Simulation summary

[r2SCAN meta-GGA] Hf2MnPd9 in P4/mmm, No. 123, scandium substituting for hafnium, 1 out of 4: a = 3.963 Å, lattice constant c = 11.83 Å, mean dopant-site bond length (CN = 12) = 2.808 Å, relative variation of the volume per atom = -0.135 %
[DFT-LDA] CrP4 in C2/c, No. 15: a = 5.118 Å, b lattice parameter = 10.579 Å, lattice constant c = 5.585 Å, beta = 110.08 deg; vs measured: a = 5.191, b = 10.76, c = 5.771 Å (on the paper's own axes)
[r2SCAN+D3(BJ)] HfPtSe4 in P1, No. 1: a = 7.176 Å, b lattice parameter = 7.189 Å, lattice constant c = 11.59 Å, ρ_calc = 8.096 g/cm^3, average nearest-neighbor distance ⟨dNN⟩ = 2.544 Å
[r2SCAN+rVV10] PbHgSe2 in R3m, No. 160: a = 4.324 Å, lattice constant c = 23.98 Å, ρ_calc = 7.258 g/cm^3, average nearest-neighbor distance ⟨dNN⟩ = 2.703 Å
[GGA-PBEsol] Pd3Ag2Cu2 in C2/m, No. 12: a = 8.624 Å, b lattice parameter = 3.952 Å, lattice constant c = 5.888 Å, ρ_calc = 11.02 g/cm^3, average nearest-neighbor distance ⟨dNN⟩ = 2.600 Å, lattice parameter β (conventional cell) = 95.89 deg
[r2SCAN+rVV10] Ge5Te6 in C2/m, No. 12: a = 7.017 Å, b lattice parameter = 4.059 Å, lattice constant c = 21.08 Å
[r2SCAN meta-GGA] cubic perovskite KMnF3 in Pm-3m, No. 221: a = 4.186 Å; vs measured: a = 4.189 Å (298 K, diffraction)
[r2SCAN meta-GGA] B2NP in P-4m2, No. 115, at 2 GPa: a = 2.894 Å, lattice constant c = 4.125 Å, ρ_calc = 3.202 g/cm^3, average nearest-neighbor distance ⟨dNN⟩ = 1.732 Å, min. B–1NN distance = 1.683 Å, maximum first-shell B–neighbour separation r_max = 1.882 Å
[r2SCAN meta-GGA] ordered Hf0.5Zr0.5Ga3 in P4/mmm, No. 123, tin substituting for gallium (next to 8 Ga and 4 Hf), 1 out of 24: a = 4.097 Å, lattice constant c = 8.205 Å, mean dopant-site bond length (CN = 12) = 2.965 Å, relative variation of the volume per atom = 1.655 %
[rVV10] W2MoVTe8 in Imm2, No. 44: a = 3.604 Å, b lattice parameter = 28.17 Å, lattice constant c = 6.267 Å
[r2SCAN meta-GGA] TaW4Cr4 in I4/mmm, No. 139, at 6 GPa: a = 9.089 Å, lattice constant c = 3.034 Å, ρ_calc = 14.90 g/cm^3, average nearest-neighbor distance ⟨dNN⟩ = 2.581 Å, min. Cr–1NN distance = 2.550 Å, maximum first-shell Cr–neighbour separation r_max = 3.094 Å
[HSE06 hybrid DFT] ordered CdS0.5Te0.5 in I-42d, No. 122: a = 6.228 Å, lattice constant c = 12.38 Å
[GGA-PBEsol] α-CsReO4 in I41/amd, No. 141, at 6 GPa: a = 5.466 Å, lattice constant c = 14.09 Å, ρ_calc = 6.043 g/cm^3, min. Cs–1NN distance = 2.863 Å, maximum first-shell Cs–neighbour separation r_max = 2.863 Å, (V − V0)/V0 = -17.07 %; vs measured: CsReO4 (orthorhombic H0_4, Pnma) at ambient pressure: density 4.99 g/cm³
[GGA-PBEsol] Ce2O3 in P-3m1: a = 3.789 Å, lattice constant c = 5.933 Å, ρ_calc = 7.389 g/cm^3, average nearest-neighbor distance ⟨dNN⟩ = 2.357 Å, min. O–1NN distance = 2.290 Å, maximum first-shell O–neighbour separation r_max = 2.622 Å; vs measured: a = 3.88, c = 6.06 Å (D5_2 type, trigonal), density 6.861 g/cm³ (hexagonal)
[GGA-PBEsol] MnRhCoSi in F-43m, No. 216: a = 5.760 Å, ρ_calc = 8.512 g/cm^3, average nearest-neighbor distance ⟨dNN⟩ = 2.494 Å, closest atom–atom distance = 2.494 Å
[r2SCAN meta-GGA] LaPdAl11 in C2/m, No. 12, nickel substituting for palladium, 1 out of 4: a = 5.207 Å, b lattice parameter = 12.75 Å, lattice constant c = 7.183 Å, mean dopant-site bond length (CN = 10) = 2.638 Å, relative variation of the volume per atom = -0.637 %